According to PBEsol, M-type LuTaO4 (C2/c, No. 15) has a softest optical mode frequency at q = 0 (negative if unstable) of 103.5 1/cm, a mean coefficient of linear thermal expansion at room temperature of 6.637 ×10⁻⁶ K⁻¹, a macroscopic Grüneisen parameter at room temperature of 1.256, a heat capacity at constant pressure (300 K) of 115.20 J/(mol K) and an entropy S at T = 298.15 K of 122.16 J/(mol K).
At the PBEsol level, ordered GaP0.5As0.25Sb0.25 (I-4, No. 82) shows a softest optical mode frequency at q = 0 (negative if unstable) of 73.29 1/cm, a mean coefficient of linear thermal expansion at room temperature of 5.473 ×10⁻⁶ K⁻¹, a macroscopic Grüneisen parameter at room temperature of 0.696, a heat capacity at constant pressure (300 K) of 45.66 J/(mol K) and an entropy S at T = 298.15 K of 62.12 J/(mol K).
At the PBEsol level, Mo2PtNi (Pmmm, No. 47) shows a softest optical mode frequency at q = 0 (negative if unstable) of 122.6 1/cm, a mean coefficient of linear thermal expansion at room temperature of 7.718 ×10⁻⁶ K⁻¹, a macroscopic Grüneisen parameter at room temperature of 2.259, a heat capacity at constant pressure (300 K) of 98.04 J/(mol K) and an entropy S at T = 298.15 K of 131.04 J/(mol K).
According to PBEsol, Cu2ZrP2 (P-3m1, No. 164) has a softest optical mode frequency at q = 0 (negative if unstable) of 108.6 1/cm, a mean coefficient of linear thermal expansion at room temperature of 10.44 ×10⁻⁶ K⁻¹, a macroscopic Grüneisen parameter at room temperature of 1.830, a heat capacity at constant pressure (300 K) of 114.55 J/(mol K) and an entropy S at T = 298.15 K of 144.10 J/(mol K).
According to PET-OMAD-S (machine-learned potential), Ga2Te3 (Cc, No. 9) has a softest optical mode frequency at q = 0 (negative if unstable) of 35.72 1/cm, a mean coefficient of linear thermal expansion at room temperature of 18.65 ×10⁻⁶ K⁻¹, a macroscopic Grüneisen parameter at room temperature of 1.142, a heat capacity at constant pressure (300 K) of 122.60 J/(mol K) and an entropy S at T = 298.15 K of 216.50 J/(mol K). In experiments on Ga2Te3 (F-43m), the linear thermal expansion coefficient is 8.3 10⁻⁶/K (300 K). In experiments on Ga2Te3 (cubic zinc blende with disordered cation vacancies, F-43m), the heat capacity is 125.1 J/(mol K) (powder, 298 K, Tian-Calvet and relaxation calorimetry). In experiments on Ga2Te3 (cubic, F-43m), the standard entropy is 213.4 J/(mol K) (298 K).
At the PBEsol level, ZrAl2Si (I4/mmm, No. 139) shows a softest optical mode frequency at q = 0 (negative if unstable) of 115.9 1/cm, a mean coefficient of linear thermal expansion at room temperature of 10.81 ×10⁻⁶ K⁻¹, a linear thermal expansivity normal to the c-axis at room temperature of 8.666 ×10⁻⁶ K⁻¹, an αc at room temperature of 15.09 ×10⁻⁶ K⁻¹, a macroscopic Grüneisen parameter at room temperature of 1.670 and a heat capacity at constant pressure (300 K) of 91.76 J/(mol K).
According to PET-OMAD-S (machine-learned potential), YCu2Sn (Fm-3m) has a softest optical mode frequency at q = 0 (negative if unstable) of 118.4 1/cm, a mean coefficient of linear thermal expansion at room temperature of 17.20 ×10⁻⁶ K⁻¹, a macroscopic Grüneisen parameter at room temperature of 2.082, a heat capacity at constant pressure (300 K) of 99.68 J/(mol K) and an entropy S at T = 298.15 K of 162.20 J/(mol K).
At the PET-OMAD-S (machine-learned potential) level, ordered InAs0.5Sb0.5 (Pmm2, No. 25) shows a softest optical mode frequency at q = 0 (negative if unstable) of 31.39 1/cm, a mean coefficient of linear thermal expansion at room temperature of 4.767 ×10⁻⁶ K⁻¹, a macroscopic Grüneisen parameter at room temperature of 0.516, a heat capacity at constant pressure (300 K) of 48.14 J/(mol K) and an entropy S at T = 298.15 K of 85.60 J/(mol K).
At the PET-OMAD-S (machine-learned potential) level, WIr (P4/mmm, No. 123) shows a softest optical mode frequency at q = 0 (negative if unstable) of 124.8 1/cm, a mean coefficient of linear thermal expansion at room temperature of 5.474 ×10⁻⁶ K⁻¹, a linear thermal expansivity normal to the c-axis at room temperature of 4.101 ×10⁻⁶ K⁻¹, an αc at room temperature of 8.221 ×10⁻⁶ K⁻¹, a macroscopic Grüneisen parameter at room temperature of 2.027 and a heat capacity at constant pressure (300 K) of 48.48 J/(mol K).
According to PET-OMAD-S (machine-learned potential), WAlO4 (P21/c) has a softest optical mode frequency at q = 0 (negative if unstable) of 114.9 1/cm, a mean coefficient of linear thermal expansion at room temperature of 4.542 ×10⁻⁶ K⁻¹, a macroscopic Grüneisen parameter at room temperature of 1.031, a heat capacity at constant pressure (300 K) of 109.38 J/(mol K) and an entropy S at T = 298.15 K of 94.50 J/(mol K).
At the r2SCAN level, CdInAsS (R3m, No. 160) shows a softest optical mode frequency at q = 0 (negative if unstable) of 42.77 1/cm, a mean coefficient of linear thermal expansion at room temperature of 5.914 ×10⁻⁶ K⁻¹, a macroscopic Grüneisen parameter at room temperature of 0.721, a heat capacity at constant pressure (300 K) of 94.36 J/(mol K) and an entropy S at T = 298.15 K of 148.72 J/(mol K).
According to r2SCAN, Y2BiSbO8 (Cmmm) has a softest optical mode frequency at q = 0 (negative if unstable) of 86.80 1/cm, a mean coefficient of linear thermal expansion at room temperature of 3.469 ×10⁻⁶ K⁻¹, a macroscopic Grüneisen parameter at room temperature of 0.697, a heat capacity at constant pressure (300 K) of 234.5 J/(mol K) and an entropy S at T = 298.15 K of 240.8 J/(mol K).